- α-Zr2N2S(0001) surface, half a layer of S termination above Zr, from the bulk band edges: r²SCAN surface ionization potential 6.3 eV
- orthorhombic SrMgO2(1 0 1) surface [Pnma]: r²SCAN surface ionization potential 4.0 eV
- tetragonal silver tantalate(1 0 1) surface, O termination above AgTaO, from the bulk band edges: HSE surface ionization potential 7.2 eV
- Ba8ZrTi7O24 [I4mm], (110) surface, ending in half a plane of O over Ba4ZrTi3O4, from the bulk band edges: HSE surface ionization potential 7.0 eV
- monoclinic Ag2SiTe3(0 1 0) surface [Cc], 19.9 Å film: HISS+SOC surface ionization potential 5.5 eV
- triclinic ordered Ge0.3125Si0.6875(0 0 1) surface [P1], half a layer of Ge termination above Si, Ge and Ge, from the bulk band edges: HSE surface ionization potential 5.1 eV
- Bi2O2S [Pnnm], (001) surface, 9.5 Å film: HSE surface ionization potential 5.1 eV
- monoclinic Ag3P11(2 0 -1) surface [Cm], Ag termination above P, from the bulk band edges: r²SCAN surface ionization potential 5.0 eV
- monoclinic Cs4PbO4(1 0 0) surface [P21/c], CsO termination above Cs, from the bulk band edges: r2SCAN+rVV10 surface ionization potential 3.6 eV
- Ti3Ni4Sb4 [I-42m], (001) surface, ending in TiSb2 over 2 Ni, from the bulk band edges: r²SCAN surface ionization potential 4.9 eV
- half-Heusler ThNiSn(1 0 0) surface, ThSn termination above Ni, from the bulk band edges: HSE surface ionization potential 4.0 eV
- Rb2CdO2 [I4/mmm], (110) surface: r²SCAN surface ionization potential 4.0 eV
- Cu2MgSiTe3S [Cm], (11-1) surface, ending in Te over Si, from the bulk band edges: HSE surface ionization potential 5.7 eV
- monoclinic ordered GeSe0.5S0.5(1 0 1) surface [P21/m], Ge termination above Ge, from the bulk band edges: HSE surface ionization potential 5.2 eV; vs measured: GeSe0.5S0.5 (alloy, Pnma): surface ionisation energy 5.6 eV (XPS)
- tetragonal MgGa2SnAs4(1 0 2) surface [I-42m]: r²SCAN surface ionization potential 5.2 eV
- rhombohedral Li8PbO6 (octalithium plumbate) [R-3], (0001)-oriented surface, 3 Li termination above 3 O, from the bulk band edges: HSE surface ionization potential 5.0 eV
- orthorhombic In4AlAsSb4(0 1 0) surface [Imm2], 9.0 Å film: GGA-PBEsol surface ionization potential 4.6 eV
- rhombohedral Rb2Ba5F12(0001) surface [R-3m]: r2SCAN+rVV10 surface ionization potential 4.9 eV
- Fe2Se3S [Pm], (110) surface, ending in 2 Se over 2 Fe, from the bulk band edges: HSE surface ionization potential 5.3 eV
- double perovskite NiMnIn2O6(0 1 0) surface, O termination above O and InO, from the bulk band edges: r2SCAN+U surface ionization potential 6.5 eV
- RbVBr3, film with its surfaces parallel to the (10-10) planes, about 13 Å thick: r²SCAN ionization potential 3.3 eV
- monoclinic Ba3B6O11F2(0 0 1) surface [P21], BaO termination above BO, from the bulk band edges: HSE surface ionization potential 6.4 eV
- orthorhombic ScSBr(0 0 1) surface [Pmmn]: r2SCAN+rVV10 surface ionization potential 7.0 eV
- CaMg5As4 [P-3m1], (10-12) surface, ending in Mg over Mg and As, from the bulk band edges: HSE surface ionization potential 4.0 eV
- monoclinic MgSnSi2O6(0 0 1) surface [C2/c], 5.1 Å film: HISS surface ionization potential 7.8 eV
- monoclinic MgInGaSnN4(0 1 0) surface [Pc]: r²SCAN surface ionization potential 5.6 eV
- Bi2In3S7 [Cmc21], (100) surface: r2SCAN+rVV10 surface ionization potential 5.6 eV
- orthorhombic ScVPt2Sn2(0 1 1) surface [Pmn21], ScPt0.5 (out of ScPtSn) termination above Sn, from the bulk band edges: HSE surface ionization potential 3.1 eV
- CdSnSbP [Cc], (110) surface, ending in half a plane of Sb over Cd, Sb and Sn, from the bulk band edges: HSE surface ionization potential 4.4 eV
- spinel Yb2MgS4(1 0 0) surface, half a layer of Mg termination above Yb2S4, from the bulk band edges: r²SCAN surface ionization potential 5.8 eV
- monoclinic BaBiBS4(2 0 -1) surface [C2/m], Ba termination above S, from the bulk band edges: r²SCAN surface ionization potential 5.2 eV
- monoclinic C12H6Li2O4 (dilithium naphthalenedicarboxylate) [P21/c], (0 0 1)-oriented surface, H termination above O, from the bulk band edges: r2SCAN+rVV10 surface ionization potential 5.9 eV